| composition | conventional cell volume [Å³], measured |
|---|---|
| Tb4FeGa12 (Im-3m, Z = 2) | 627.4 |
| CeRu4As12 (filled skutterudite, LaFe4P12 type, Im-3, Z = 2, single crystal, single-crystal X-ray diffraction) | 614.2 |
| RbFeCl3 (P63/mmc, Z = 2, 4.2 K, neutron powder diffraction) | 251.8 |
| Ta (β, P42/mnm, 30 atoms per cell) | 552.1 |
| BaPtSi3 (BaNiSn3 type, I4mm, 10 atoms per cell) | 194.7 |
| KClO3 (Pnma, Z = 4, 296 K, diffraction) | 347 |
| Be2Nb3 (P4/mbm, Z = 2) | 142 |
| Ba5Si2N6 (P212121, Z = 4, diffraction) | 970.6 |
| YCo3 (R-3m, hexagonal axes, 36 atoms per cell, diffraction) | 531.7 |
| Mo2B (CuAl2 type, I4/mcm, 12 atoms per cell) | 145.5 |
| PrBPd3 (Pm-3m, Z = 1, diffraction) | 73.77 |
| U3Si (Pm-3m, Z = 1, diffraction) | 82.09 |
| Nd4Sb3 (I-43d, 28 atoms per cell, diffraction) | 832.2 |
| DyFe3(BO3)4 (P3121, 60 atoms per cell, 300 K, 11B-enriched, neutron powder diffraction) | 597 |
| LiV2O4 (spinel, Fd-3m, Z = 8) | 555.4 |
| AgC6O2N2H5S (P21/c, 68 atoms per cell, 293 K, diffraction) | 735.4 |